[r²SCAN] Ca2SmTaO6 (P2_1): bulk modulus = 143 GPa
[r²SCAN] ZrV14W (Cmmm): field gradient Vzz (Zr) = -5.49 ×10²¹ V/m², field gradient's asymmetry (Zr) = 0.67, quadrupole coupling size (Zr) = 23.4 MHz, highest NQR line (Zr) = 6.53 MHz, field gradient Vzz (W) = -9.12 ×10²¹ V/m², field gradient's asymmetry (W) = 0.75
[LDA] AgAsS(001) (Pnma), 14.8 Å slab: work function = 5.0 eV
[r²SCAN] Cu2WO4(001) (P-1), terminated by a half-occupied layer of Cu, with CuO beneath: surface energy = 0.3 J/m2
[HSE06 + spin-orbit coupling] BaAl2P2 (P2_1/c), mobile electrons: Seebeck coefficient at 900 K (doping 1e+18 per cm³) = -711 μV/K, Seebeck coefficient at 900 K (doping 1e+19 per cm³) = -514 μV/K, Seebeck coefficient at 900 K (doping 1e+20 per cm³) = -318 μV/K, Seebeck coefficient at 900 K (doping 1e+21 per cm³) = -141 μV/K
[r²SCAN+U] GdMnTeO6 (C2/c): field gradient Vzz (Gd) = -12.0 ×10²¹ V/m², field gradient's asymmetry (Gd) = 0.27, quadrupole coupling size (Gd) = 369 MHz, highest NQR line (Gd) = 187 MHz, field gradient Vzz (Mn) = -5.29 ×10²¹ V/m², field gradient's asymmetry (Mn) = 0.40
[HSE06] MoSe2 (P-6m2): electronic permittivity = 11.9, refractive index = 3.46, birefringence = 1.533, reflectance below the gap = 0.304, electronic polarisability = 12.0 Å³ per formula unit; vs experimental value: MoSe2 (2H, P63/mmc): electronic permittivity 17.1 (in the basal plane, infrared reflectivity), refractive index 4.93 (at 590 nm, Kramers-Kronig reflectivity); MoSe2 (layered, uniaxial, P63/mmc): size of the birefringence 1.44 (at 1550 nm, optically negative, spectroscopic ellipsometry)
[HSE06] C15H19NO3S (P-1): calculated band gap = 4.8 eV
[r²SCAN+rVV10] C14H20Cl2N4O4 (P-1): energy above hull = 317 meV/atom, cohesive energy = 4.49 eV/atom, density = 1.51 g/cm³
[r²SCAN] ScNbSi2 (P2/c): elastic constant (C46) = -1.3 GPa
[AMSET without the carriers' screening of phonons (r²SCAN's bands fitted to HSE06's, with spin-orbit coupling)] BeCdGe2P4 (I-4): mobility of electrons at 300 K by AMSET = 868 cm²/(V s), peak power factor with electrons at 300 K by AMSET = 22.8 μW/(cm K²), Seebeck coefficient with 10¹⁹ electrons per cm³ at 300 K by AMSET = -223 μV/K, peak figure of merit with electrons at 300 K for an assumed lattice = 0.48, mobility of electrons at 300 K by AMSET along the second-best axis = 944 cm²/(V s), rate at which polar phonons scatter electrons in the pure crystal at 300 K = 5.9 per ps
[AM05] MgZnMo2N4 (P-3m1): volume = 10 Å³/atom